With DFT (r2SCAN), we obtain for CaMg2Au2Al2 (R-3m, #166) a CIELAB lightness L* of 73, a CIE a* of 17, a CIELAB yellow-blue coordinate b* of -1 and a chroma in the CIE L*a*b* colour space of 17.
With r2SCAN+rVV10, we obtain for La4SnSbSe2 (P2/m, #10) an interband part of Im ε(ω) at a photon energy of 3 eV of 8.0 and an interband part of Im ε(ω) at a photon energy of 5 eV of 7.8.
With r2SCAN+U+rVV10, we obtain for HgCrSbCl6 (P312, #149) a mercury 5d occupation number per atom of 10, an occupied Hg 5d band center relative to the valence band maximum of -3.83 eV, a chromium 3d occupation number per atom of 4.5, an occupied Cr 3d band center relative to the valence band maximum of -3.33 eV, an antimony 5s occupation number per atom of 2.0 and an occupied Sb 5s band center relative to the valence band maximum of -7.73 eV.
With AM05, we obtain for PtGe (platinum monogermanide) (R-3m, #166) an average volume per atom of 17 Å^3/atom. Experiment gives PtGe (Pnma) a volume of 16.14 Å³/atom (diffraction).
With r2SCAN+U+rVV10, we obtain for FeC2O4·2H2O (C2/c, #15) a mean-field ordering temperature of 23 K, a ΘCW of -23 K, an energy width of the spin-wave spectrum of 2.9 meV and a maximum magnon velocity v_max of 2.4 km s⁻¹.
With DFT (r2SCAN), we obtain for Ag3Zn4Al2 (C2/m) a C46 of 25.9 GPa.
Calculations on Lu3Si5/Si (110), with S segregation with r2SCAN with HSE06 band edges (remark: this method failed its lab check) yield an n-SBH of 0.72 eV and a p-SBH of 0.40 eV.
With r2SCAN+rVV10, we obtain for C3H5LiO2 (P21/c) a C44 of 12.4 GPa, a C55 of 5.9 GPa, a C66 of 8.1 GPa, a C15 of 0.4 GPa, a C25 of 0.5 GPa and a C35 of 0.8 GPa.
With DFT (r2SCAN), we obtain for Ba2InGa4Sn3 (P-4m2, #115) an average volume per atom of 27 Å^3/atom.
Calculations on CdSnSbAs (Cc, #9) (calculated at 300 K) with r2SCAN+rVV10 yield a frequency at which the normalised accumulated lattice thermal conductivity reaches 50% of 24 cm-1 and a frequency at which the normalised accumulated lattice thermal conductivity reaches 90% of 73 cm-1.
With DFT (r2SCAN), we obtain for CaAcZn2 (Fm-3m) an interband part of Im ε(ω) at a photon energy of 0.5 eV of 40, an interband part of Im ε(ω) at a photon energy of 0.75 eV of 39, an interband part of Im ε(ω) at a photon energy of 1 eV of 31, an interband part of Im ε(ω) at a photon energy of 1.25 eV of 21, an interband part of Im ε(ω) at a photon energy of 1.5 eV of 21 and an interband part of Im ε(ω) at a photon energy of 2 eV of 21.
With LDA (VWN), we obtain for Na2O (sodium oxide) (P4_2/mnm, #136) a computed band gap Eg of 1.0 eV.
Calculations on Hf3AuC2 (P6_3/mmc, #194) with DFT (r2SCAN) yield a hafnium 5d occupation number per atom of 2.9, a gold 5d occupation number per atom of 9.5, a mean energy of the filled gold 5d states measured from the Fermi level of -4.82 eV, a carbon 2p occupation number per atom of 3.4 and a mean energy of the filled carbon 2p states measured from the Fermi level of -3.30 eV.
With DFT (r2SCAN), we obtain for DyAuIn (P-62m, #189) a ħω_max of 21 meV.
With DFT (r2SCAN), we obtain for PbTe5O11 (C2/c) a Te–O nearest-neighbor distance of 1.84 angstrom and a Pb–O nearest-neighbor distance of 2.45 angstrom.
Calculations on CuPtNi2Al2 (Amm2, #38) (+1.6% [001] uniaxial strain) with SCAN+rVV10 yield a density of states within about 0.2 eV of the Fermi energy of 0.411 states/eV per atom.